| Formula | Space group | System | Method | Remark | ΔEf [eV/atom] | measured |
|---|---|---|---|---|---|---|
| La4Si3 | P-1 | - | r²SCAN | - | -0.69 | - |
| SrCo2V2O8 | I41cd | - | r2SCAN+U | - | -2.31 | - |
| K4OBr2 | No. 12 | - | r²SCAN | - | -1.61 | - |
| FeHfN2 | R-3m | - | r²SCAN | - | -1.05 | - |
| TaMn2As2F3 | No. 5 | - | PBE0 | - | -1.65 | - |
| Li3NbSe4 | Pmn21 | - | r2SCAN+rVV10 | - | -1.13 | - |
| ThBN | No. 63 | - | r²SCAN | - | -1.34 | - |
| VTa4As3P2 | No. 194 | - | r²SCAN | - | -0.78 | - |
| LiSiBO4 | No. 82 | - | r²SCAN | - | -2.71 | - |
| Bi4PbHg3Na2 | No. 123 | - | r²SCAN | - | -0.07 | - |
| Zr2HfCN2 | No. 107 | - | r²SCAN | doubtful: it includes the strain energy of another functional's geometry | -1.73 | - |
| double perovskite AgTlCs2Cl6 | - | - | r2SCAN+rVV10 | - | -1.55 | - |
| TiS | No. 187 | - | GGA-PBE | doubtful: it includes the strain energy of another functional's geometry | -1.47 | TiS (NiAs type, P63/mmc): formation enthalpy = -271.96 kJ/mol, or -1.4093 eV/atom (298 K) |
| Cs5(O2)2(OH)3·H2O | No. 1 | - | r²SCAN | - | -1.19 | - |
| Mg9CaO10 | No. 47 | - | GGA-PBEsol | - | -2.75 | - |
| Sr4N2HCl | No. 166 | - | r2SCAN+rVV10 | - | -1.28 | - |
| scheelite-type KTcO4 | I41/a | - | LAK | doubtful: it includes the strain energy of another functional's geometry | -1.98 | formation enthalpy = -1022 kJ/mol (assessed cycle from measured solution and combustion enthalpies) |
| TiHf2N3 | No. 139 | - | GGA-PBEsol | - | -1.96 | - |
| CdMn3Te4 | P-4m2 | - | r²SCAN | - | -0.58 | - |
| ordered Hf0.25Ti0.75B2 | No. 191 | - | GGA-PBEsol | - | -1.10 | - |
| V2ZrH5 | No. 146 | - | r²SCAN | - | -0.34 | - |
| AlF3 | P213 | - | r²SCAN | - | -3.74 | AlF3 (R-3c): formation enthalpy = -355.8 kcal/mol (298 K) |
| TiTaW2 | P4mm | - | r²SCAN | - | 0.00 | - |
| NaLi2AlH6 | R-3 | - | r²SCAN | - | -0.29 | - |
| Ruddlesden–Popper SnCs2I4 | - | - | r2SCAN+rVV10 | - | -1.25 | - |
| CsAuS | Cmcm | - | r2SCAN+rVV10 | - | -0.89 | - |
| VLaI6 | No. 146 | - | r2SCAN+rVV10 | - | -1.17 | - |
| Ge5Te4I2 | C2 | - | vdW-DF-cx | - | -0.15 | - |
| RuZrSiAs | No. 129 | - | r²SCAN | - | -0.59 | - |
| Sn | No. 122 | NSP calculation | r²SCAN | - | 0.15 | Sn (gray, Fd-3m): formation enthalpy = -2.1 kJ/mol, or -0.0218 eV/atom (298 K, relative to white Sn) |
| BeOs4ReW2B2 | No. 36 | - | r²SCAN | - | -0.06 | - |
| Cs2Sn2O3 | Pm-3m | - | r2SCAN+rVV10 | - | -1.60 | - |